formula, space group, theory, electronic permittivity by r2SCAN, experiment
PtSnO4, P2/m, DFT (r2SCAN), 6.54, -
GaCuSiSe4, I-4, DFT (r2SCAN), 7.46, -
Sn2TiO6, P42/mnm, DFT (r2SCAN), 4.89, -
Tl2Hg3Te4, C2/c, DFT (r2SCAN), 13.09, -
AlNa3As2, Ibam, DFT (r2SCAN), 6.43, -
AlYO3, Pnma, DFT (r2SCAN), 3.84, "electronic permittivity = 3.625 (orthorhombic distorted perovskite (Pbnm), single crystal, along b, 300 K, spectroscopic ellipsometry)"
Al2BaSb2O7, R32, DFT (r2SCAN), 3.26, -
Sn3Mg2O8, R-3m, DFT (r2SCAN), 3.58, -
NaZn2AlS4, I-42m, DFT (r2SCAN), 4.60, -
FeNbSb half-Heusler, -, DFT (r2SCAN), 22.03, -
SnBaF6, R-3, DFT (r2SCAN), 2.33, -
AlGaF6, R-3, DFT (r2SCAN), 2.07, -
Sc2ZnO4, Pnma, DFT (r2SCAN), 4.28, -
LaAlN2, P3121, DFT (r2SCAN), 6.22, -
ZnCdGe2P4, I-4, DFT (r2SCAN), 10.80, -
MgS, P42/mnm, DFT (r2SCAN), 3.62, "MgS (rock salt, Fm-3m): electronic permittivity = 5.1"